At the r²SCAN+U level, RbPu2Cl5 (I4/mcm) shows a volume per atom of 28 Å³ per atom.

At the DFT (r2SCAN) level, tantalum gold boride (Ta₂AuB) (#63) shows a theoretical band gap E_g of 0.0 eV.

According to r²SCAN + spin-orbit coupling, mobile holes (h⁺) in barium zinc zirconium nitride (BaZnZr₂N₄) (#63) (remark: The undoped crystal's own electrons and holes change the coefficient by 10 μV/K or more up to 10¹⁹ per cm³ at 900 K, and the second set's often at heavier doping and lower temperature too. Those values hang on the gap, and on giving electrons and holes the same relaxation time. r2SCAN usually makes a gap too narrow. HSE06 gives these bands a gap of 1.49 eV) has a maximum power factor per unit relaxation time (PF/τ) at 300 K of 11 ×10¹⁰ W/(m K² s), a maximum power factor per unit relaxation time (PF/τ) at 600 K of 23 ×10¹⁰ W/(m K² s) and a maximum power factor per unit relaxation time (PF/τ) at 900 K of 33 ×10¹⁰ W/(m K² s).

At the DFT (r2SCAN) level, C14 Zn₂Mg shows a shear modulus G of 42.4 GPa, a modulus of elasticity of 107 GPa, a Poisson ratio of 0.26, a calculated density of 5.36 g/cm3, an incompressibility K of 75.6 GPa and a universal anisotropic index of 0.16. In experiments on it, the shear modulus is 32.6 GPa (single crystal, Hill average of measured single-crystal elastic constants), the Young's modulus is 68.65 GPa (hexagonal Laves, polycrystal), the Poisson's ratio is 0.27 (single crystal, from measured single-crystal elastic constants) and the bulk modulus is 60.2 GPa (single crystal, Hill average of measured single-crystal elastic constants). In experiments on Zn2Mg (η', distorted Ni2In (B8_2) type, P21/m), the density is 4.34 g/cm³ (density from lattice constants, precipitate in Al-Zn-Mg alloy, electron diffraction).

At the DFT (r2SCAN) level, Ti₄Mo₃Ir intermetallic (#47) shows a plasma frequency ω_p of 5.99 eV, a Fermi-surface rms average of v_F of 4.32 ×10⁵ m/s, a ρ_0λ product of 6.66 ×10⁻¹⁶ Ω m², a minimum unscreened plasma frequency of 4.91 eV, a ħω_p (max) of 7.25 eV and an electrical resistivity times electron mean free path (ρ·λ) for transport along the best axis of 4.50 ×10⁻¹⁶ Ω m².

According to DFT (r2SCAN), scandium germanide (Sc₃Ge₄) (#63) has an elastic constant C44 of 59.3 GPa, an elastic constant C55 of 74.0 GPa and an elastic constant C66 of 61.9 GPa.

At the HSE06 + spin-orbit coupling level, n-type carriers in enargite-type Cu₃PS₄ shows a Seebeck coefficient at 600 K and a carrier concentration of 1e+18 cm⁻³ of -692 μV/K, a Seebeck coefficient at 600 K and a carrier concentration of 1e+19 cm⁻³ of -494 μV/K, a Seebeck coefficient at 600 K and a carrier concentration of 1e+20 cm⁻³ of -299 μV/K and a Seebeck coefficient at 600 K and a carrier concentration of 1e+21 cm⁻³ of -119 μV/K.

At the DFT (r2SCAN) level, a (2 1 0) slab of W₃Re intermetallic (#223) shows a work function Φ of 4.6 eV.